Calculated properties

Q: What does r2SCAN+rVV10 give for Y5Co2Te2 (Cmcm, orthorhombic)?
A: The V/N is 24.9 Å3/atom.

Task: estimate the HSE06+D3 result for CeIn3 (Pm-3m).
Answer: V/N 24.7 Å3/atom
Experimentally, it has a volume of 25.80 Å³/atom (diffraction).

Task: estimate the r2SCAN+SOC result for Pt7Al (Fm-3m, cubic) (uniaxial [111] strain of +3%).
Answer: V/N 15.2 Å3/atom

Q: What does r2SCAN+U give for Cu3GaF8 (P21, monoclinic)?
A: The V/N is 12.0 Å3/atom.

Task: estimate the r²SCAN result for Ca2Au (Pnma, orthorhombic).
Answer: V/N 28.6 Å3/atom

Q: What does PBEsol give for In2BiSbS4 (P2/m, monoclinic)?
A: The V/N is 24.2 Å3/atom.

Task: estimate the r²SCAN result for Sr2V(PO4)3 (C2/c, monoclinic).
Answer: V/N 13.2 Å3/atom

Task: estimate the r²SCAN result for Y2Au4ZnAl3 (P-4m2, tetragonal).
Answer: V/N 19.4 Å3/atom